Calculated properties

| crystal | space group | functional | Ce³⁺ emission bandwidth at room temperature (each of the two bands) [meV] |
|---|---|---|---|
| triclinic Ca2P2F13Cl | P-1, No. 2 | a calculation of Ce³⁺'s light (PBEsol ΔSCF and a learned potential's force constants) | 170 |